Calculated properties

Compound	Space group	System	Functional	Remark	Result	experimental value
Mg5Au2In4	#55	-	r2SCAN meta-GGA	-	nearest-neighbour Mg–Au distance 2.75 Å; nearest-neighbour Au–In distance 2.86 Å; nearest-neighbour Mg–In distance 3.07 Å	-
HgCd2SeS2	#36	-	r2SCAN+rVV10	-	elastic tensor component C11 79.8 GPa; elastic tensor component C12 52.3 GPa; elastic tensor component C13 44.6 GPa; elastic tensor component C22 79.5 GPa; elastic tensor component C23 44.6 GPa; elastic tensor component C33 91.6 GPa	-
alpha-MgCl2	#166	-	optB88-vdW	-	atomic volume 22.6 A^3/atom	volume 21.88 Å³/atom (diffraction)
RbKAuBi	#11	-	BEEF-vdW	without LO-TO splitting	highest Γ-point phonon frequency 132 1/cm	-
AuNb2Te4	#156	-	r2SCAN+rVV10	-	net moment μ_net of the free-standing layer 0.50 μB per formula unit; layer thickness between outermost atomic planes 11.40 Å; layer strain upon isolation from the bulk 0.3 %; stacking period per layer in the parent crystal 14.77 Å; d_min (interlayer, atom to atom) 3.98 Å	-
ZrNb2N	#129	-	a learned potential, on a structure that the potential relaxed and DFT didn't	-	MLIP-relaxed volume (no DFT relaxation) 14.94 A^3/atom; energy of formation ΔEf from a machine-learned interatomic potential at the geometry optimized with that potential rather than DFT -0.940 eV/atom; ΔE_MLIP vs. competing phases (MLIP-relaxed, not DFT-relaxed) 16 meV/atom	-
eta-Cu2In	#194	-	AM05	-	formation enthalpy 0.09 eV/atom	formation enthalpy -24 kJ/mol (η)
Cr2B	I4/mcm	-	r2SCAN meta-GGA	-	√⟨v_F²⟩ 2.99 10⁵ m/s; plasma frequency for light polarized along a 3.48 eV; plasma energy along the b direction 3.48 eV; plasma frequency for light polarized along c 5.31 eV	-
ZnInGaO4	#160	B-for-Zn substitution	HSE06 hybrid DFT	further charges may be stable	(+/0) level relative to the valence band maximum 3.00 eV; (+/0) level's depth below the conduction band minimum 0.03 eV	-
Sr2AlMoO6	#139	(110) slab, terminated by half a layer of Sr2O2, with AlMoO4 and Sr2O2 beneath	r2SCAN+U	-	γ_surf 1.46 J/m2	-
BaMg4Ge3	P4/mmm	-	HSE06 hybrid DFT	-	electronic density of states near the Fermi level (within about 0.2 eV) 0.074 states/eV per atom	-
La3HfSb5	#193	-	r2SCAN meta-GGA	-	crystallographic density Dx 7.72 g cm⁻³; energy above the convex hull of competing phases -18 meV/atom; cohesive energy per atom 4.63 eV/atom; DOS(EF) 0.30 per eV per atom	-